formula & symmetry & case & expt. & method & remark & result \\
\hline
Pu2ClF4 & R-3m & - & - & r²SCAN+U & - & d$_{NN}$(Pu–F) 2.41 Å; d$_{NN}$(Cl–F) 3.14 Å \\
KPF6 & R-3 & - & KPF6 (Pa-3): volume 14.32 Å³/atom (diffraction) & DFT-r2SCAN & - & average volume per atom 13 Å³/atom \\
GaN/amorphous Y$_{0.7}$Ta$_{0.3}$O$_{1.8}$ interface & - & - & - & r²SCAN with hybrid band edges & a learned potential made the glass & valence-band offset ΔE$_v$ (barrier for holes) 1.273 eV \\
LiMnFeO4 & Imma & - & - & r²SCAN+U & - & rms displacement of Fe along the a axis at 298 K 0.074 Å; r.m.s. amplitude of vibration of iron parallel to the b axis at 298 K 0.066 Å; rms vibrational amplitude of iron in the c direction at 298 K 0.070 Å; rms displacement of O along the a axis at 298 K 0.068 Å; r.m.s. amplitude of vibration of oxygen parallel to the b axis at 298 K 0.072 Å; rms vibrational amplitude of oxygen in the c direction at 298 K 0.069 Å \\
AlMg$_2$AgSe$_4$ & I-42m, No. 121 & interstitial Ag (Ag$_\text{i}$) diffusion, ion charge: 1, path: the easiest & - & HSE06 on a learned potential's paths & - & E$_{mig}$ 0.14 eV \\
Ru$_4$Ta$_3$Ge & Pmmm, No. 47 & - & - & DFT-r2SCAN & - & average volume per atom 15 Å³/atom \\
Al$_2$NiSc & Cmcm, No. 63 & +3.6% strain applied along the [100] axis & - & DFT-r2SCAN & - & reflectance (589 nm) 54.12 %; refractive index at 589 nm 3.018; imaginary refractive index (589 nm) 3.189; refractive index at 193 nm 1.325; imaginary refractive index (193 nm) 2.476 \\
AuCeGeH & P4/nmm, No. 129 & - & - & DFT-HSE06 & - & largest sphere-integrated Ce moment magnitude 0.94 Bohr magnetons \\
Ir$_2$Se$_3$ & R-3c, No. 167 & - & - & r²SCAN+SOC & The undoped crystal's own electrons and holes change the coefficient by 10 μV/K or more up to 10¹⁸ per cm³ at 600 K and up to 10¹⁹ at 900 K, and the second set's often at heavier doping and lower temperature too. Those values hang on the gap, and on giving electrons and holes the same relaxation time. r2SCAN usually makes a gap too narrow. HSE06 gives these bands a gap of 1.07 eV & undoped a-axis Seebeck coefficient at room temperature 245 μV/K; undoped a-axis Seebeck coefficient at 600 K 70 μV/K; undoped a-axis Seebeck coefficient at 900 K 25 μV/K; Seebeck coefficient S$_c$ of the undoped material at room temperature 413 μV/K; Seebeck coefficient S$_c$ of the undoped material at 600 K 126 μV/K; Seebeck coefficient S$_c$ of the undoped material at 900 K 58 μV/K \\
GaCsTe$_2$ & C2/c, No. 15 & - & - & DFT-PBEsol & without LO-TO splitting & ω$_{max}$(Γ) 228 cm-1 \\
LaMgPt2Ge2 & P-3m1 & - & - & DFT-r2SCAN & - & d$_{NN}$(Pt–Ge) 2.52 Å; d$_{NN}$(Mg–Pt) 2.85 Å; d$_{NN}$(La–Ge) 3.27 Å \\
Cu$_2$LaCa & Amm2, No. 38 & - & - & DFT-r2SCAN & - & interband imaginary permittivity ε″ at 3 eV 6.8; interband imaginary permittivity ε″ at 5 eV 4.6 \\
GaN(0001) contacted by TaNi$_3$ & - & - & - & DFT-r2SCAN & - & interface energy 2.49 J/m2 \\
double perovskite WNiCa$_2$O$_6$ & - & - & - & r²SCAN+U & - & calcium phonon band centre 212 cm-1; nickel phonon band centre 220 cm-1; tungsten phonon band centre 195 cm-1; oxygen phonon band centre 440 cm-1 \\
single-layer PbI$_2$ on a Mo(111) electrode & - & - & - & r²SCAN+rVV10 with HSE06 band edges & this method failed a lab check: a barrier's change between two contacts, against spectra & hole injection barrier 2.849 eV \\
RbMnUTe₅ & Pmma, orthorhombic & - & - & r²SCAN+rVV10 & - & ΔH$_f$ -0.8 eV/atom \\
Al$_3$RhY$_3$Ge$_2$ & P-62m, No. 189 & - & - & DFT-r2SCAN & - & average volume per atom 20 Å³/atom \\
GaPd$_3$Mg$_4$ & P4/mmm, No. 123 & - & - & DFT-r2SCAN & - & Fermi-level density of states 0.31 per eV per atom \\
AuPd$_2$F$_8$ & C2/m, No. 12 & - & - & DFT-r2SCAN & - & electron effective mass 1.40 m0 \\
MgF$_2$(101) deposited on BaS(100), lattice match 2 & - & - & - & r²SCAN+rVV10 & - & work of separation (WoS) 0.651 J/m2; shortest nearest-neighbor distance across the interface 2.58 Å; interface dipole 0.973 eV \\
NpAgTl$_2$Cl$_8$ & P2/m, No. 10 & - & - & r²SCAN+rVV10 & - & d$_{NN}$(Ag–Cl) 2.40 Å; d$_{NN}$(Np–Cl) 2.60 Å; d$_{NN}$(Tl–Cl) 3.03 Å \\
Pd$_2$ScCa & P4/mmm, No. 123 & - & - & DFT-r2SCAN & - & interband imaginary permittivity ε″ at 3 eV 5.1; interband imaginary permittivity ε″ at 5 eV 9.4 \\
Ti$_3$InSe$_6$ & P-3m1, No. 164 & - & - & r²SCAN+rVV10 & - & ΔH$_f$ -1.2 eV/atom \\
RuCuZn2 & P4/mmm & - & - & DFT-r2SCAN & - & d$_{NN}$(Cu–Zn) 2.57 Å; d$_{NN}$(Ru–Zn) 2.57 Å \\
Ni$_2$YLaP$_2$ & P-3m1, No. 164 & - & - & DFT-r2SCAN & - & P 3p electron count per atom (filled states) 3.9; occupied P 3p band centre relative to E$_F$ -3.75 eV \\
hexagonal-diamond Ge & P6$_3$/mmc, No. 194 & calculated at 300 K & Ge (cubic, Fd-3m): thermal conductivity 0.59 W/(cm K) & DFT-r2SCAN & - & phonon thermal conductivity (κ$_{ph}$) 50 W m-1 K-1; k$_L$ (no isotope scattering) 57 W m-1 K-1; polycrystalline lattice thermal conductivity (100 nm grain size) 18 W m-1 K-1; phonon thermal diffusivity 30 mm²/s; constant-volume heat capacity 1.68 MJ/(m³ K); heat-capacity-weighted anharmonic linewidth-to-frequency ratio in percent 0.44 \\
non-crystalline Al$_{0.68}$Si$_{0.32}$O$_{1.66}$ & - & - & - & DFT-HSE06 & a learned potential made the glass & theoretical band gap E$_g$ including band-tail states 5.411 eV \\
Al$_2$Zn$_3$MgBa$_4$ & Cm, No. 8 & - & - & DFT-PBEsol & - & mean density of states in a window of roughly ±0.4 eV centred on E$_F$ 0.704 states/eV per atom; shear modulus (VRH average) 15.25 GPa; aggregate Young's modulus Y (VRH) 38.92 GPa; maximum phonon frequency at Γ (simulation cell) 289.3 cm-1; energy relative to the composition-weighted average of Ba$_2$Zn$_2$Al and Ba$_2$Mg$_2$Al in their Immm forms 4.005 meV atom⁻¹; Poisson's ratio from the Hill-averaged bulk and shear moduli 0.276 \\
manganese tungstate & C2/c, no. 15 & - & - & r²SCAN+U & - & single-crystal elastic constant C11 254 GPa; single-crystal elastic constant C12 40.1 GPa; single-crystal elastic constant C13 108 GPa; single-crystal elastic constant C22 84.4 GPa; single-crystal elastic constant C23 59.4 GPa; single-crystal elastic constant C33 245 GPa \\
Ni$_4$ZrMg & F-43m, No. 216 & - & - & EAM (force field) & - & shear modulus (VRH average) 57.67 GPa; aggregate Young's modulus Y (VRH) 152.6 GPa; C$_{11}$ 201.8 GPa; C$_{12}$ 115.2 GPa; C$_{44}$ 69.82 GPa; maximum phonon frequency at Γ (simulation cell) 351.9 cm-1 \\
WO2 & P42/mnm & neutral O vacancy, O-rich & - & r²SCAN+U & - & unrelaxed E$_{form}$ 6.15 eV; change in total magnetization 0.0 Bohr magnetons \\
NbScO$_4$ & Pnc2, No. 30 & - & - & DFT-r2SCAN & - & effective longitudinal optical phonon frequency 86 meV \\